First-principles data

At the DFT (r2SCAN) level, CaRu2P2 (space group I4/mmm) shows an EFG tensor eigenvalue Vzz for Ca of -1.86 ×10²¹ V/m², an EFG asymmetry (Ca) of 0.00, an unsigned quadrupole coupling constant (QCC) of Ca of 1.83 MHz, a highest nuclear quadrupole resonance frequency of calcium of 0.393 MHz, an EFG tensor eigenvalue Vzz for Ru of 2.55 ×10²¹ V/m² and an EFG asymmetry (Ru) of 0.00. According to DFT (r2SCAN), the (0001) facet of Ti3CrC2As2 (space group P3m1) (As termination above Ti) has a work function of 5.36 eV. At the DFT (r2SCAN) level, the (211) facet of Ir4Ge3 (space group I-43d) (remark: perhaps lowered by a distortion) shows a specific surface energy of 0.13 J m-2. According to DFT (r2SCAN), the (001) surface of BaMg2OsH8 (space group P42/mmc) (ending in half a plane of BaH2 over H) has a displacement of surface barium atoms away from the middle of the slab of -0.27 Å and a displacement of surface hydrogen atoms away from the middle of the slab of 0.01 Å. According to hybrid DFT (HSE06), ZrSnO3 (space group P21/c) has a ΔEf of -2.61 eV atom⁻¹. At the DFT (r2SCAN) level, In2Al (space group I4/mcm) shows a spectral extent of optical hyperbolicity of 0.00 eV and an average interband ε₂ between 800 and 2500 nm of 88. According to DFT (r2SCAN), ZrRh2Zn (space group P4/mmm) has a L* value of 79, an a* value of 2, a CIELAB b* of -3 and a chroma C* of 3. According to r²SCAN+rVV10, Zn3Se2S (space group Cc) has a ΔEf of -0.87 eV atom⁻¹. At the r²SCAN+U level, Al2V4O9 (space group C2/c) shows a density of 4.63 g cm⁻³. According to revPBE+D3, molybdenum(III) bromide (space group Pmmn) has a length of lattice vector a of 6.010 Å, a unit-cell parameter b of 11.213 Å and a c lattice constant of 6.482 Å. In experiments on it, a = 6.06, b = 11.423, c = 6.595 Å (diffraction, on the paper's own axes). At the DFT (r2SCAN) level, CsTlNaYCl6 (space group F-43m) (remark: doubtful) shows a me* of 0.62 m_0. At the DFT (r2SCAN) level, La3AuAl3 (space group C2/m) (remark: metallic, and in good metals electrons carry most of the heat) shows a ratio of bulk to shear moduli (K/G) of 2.48, a speed of sound (longitudinal) of 3.56 km s⁻¹, a shear wave velocity of 1.82 km s⁻¹, an average sound velocity of 2.04 km s⁻¹, a Debye temperature θD of 203 K and a lower limit of lattice thermal conductivity of 0.45 W/m-K.